Compound, Space group, Case, Method, Volume [A^3/atom], measured
Na2V2OSe2, I4/mmm, -, r²SCAN+rVV10, 17.4, -
antifluorite Li2Se, -, -, GGA-PBE, 18.1, volume 18.05 Å³/atom (diffraction)
WC-type ZrTe, -, -1.2% uniaxial strain parallel to [0001], GGA-PBEsol, 23.3, unstrained ZrTe (P-6m2): volume 23.68 Å³/atom (diffraction)
NbOI2, #31, -, r²SCAN+D4, 27.7, -
3C-Ag, -, at 10 GPa, PBE+D3(BJ), 15.7, Ag (Fm-3m) at ambient pressure: volume 16.87 Å³/atom (diffraction)
InAuCs2Br6, #123, -, GGA-PBEsol, 32.7, -
rock-salt TiN, -, -, optB88-vdW, 9.6, volume 9.49 Å³/atom (diffraction)
GeSi3, #42, -, SCAN, 21.8, -
Ti2Ir, I4/mmm, -, r²SCAN, 15.2, -
LiI, #225, +1% uniaxial strain parallel to [001], GGA-PBEsol, 25.8, unstrained LiI (Fm-3m): volume 27.00 Å³/atom (diffraction)
MnS, #215, -, GGA-PBE, 21.9, MnS (F-43m): volume 21.95 Å³/atom (diffraction)
Al4Sb2O9, #150, -, r²SCAN, 12.7, -
Ta2O3BrCl3, #8, -, r²SCAN+D4, 22.5, -
Zr2Ge, #140, -, r²SCAN, 20.0, -
Be7PtIr4, #123, -, GGA-PBE, 10.6, -
LiKTe, #129, -1% uniaxial strain parallel to [001], PET-OMat-S (machine-learned potential), 30.3, unstrained LiKTe (P4/nmm): volume 30.12 Å³/atom (diffraction)
Al3Pt2La, #191, -, LDA, 17.9, -
gamma-VH2, -, -, GGA-PBEsol, 6.0, volume 6.49 Å³/atom (diffraction)
stishovite (SiO2), #136, -, GGA-PBEsol, 8.0, volume 7.77 Å³/atom (diffraction)
PbFCl-type LaOCl, -, -, r²SCAN, 19.6, "volume 19.47 Å³/atom (293 K, diffraction)"
ZrPbF6, #67, -, r²SCAN+rVV10, 13.8, -
InMgAgTe3, #8, -, r²SCAN+rVV10, 33.5, -
HfTe3, #11, -, r²SCAN+rVV10, 29.1, -
La4CuCd3, P4/mmm, -, r²SCAN, 28.6, -
CdHg2I6, #21, -, rev-vdW-DF2, 40.8, -
BAl2P2As, I-4m2, -, SCAN, 18.0, -
rock-salt MgO, -, -, vdW-DF-cx, 9.7, volume 9.34 Å³/atom (diffraction)
beta-Pd3Mg, Pm-3m, -, GGA-PBE, 15.6, -
Cd2SiF6, #160, -, r²SCAN, 18.4, -
EuO2H2, #62, -, GGA-PBE, 11.9, -
La3Li2O6, #69, without spin polarization, r²SCAN, 12.9, -
VCs2As2, #72, -, r²SCAN+rVV10, 35.2, -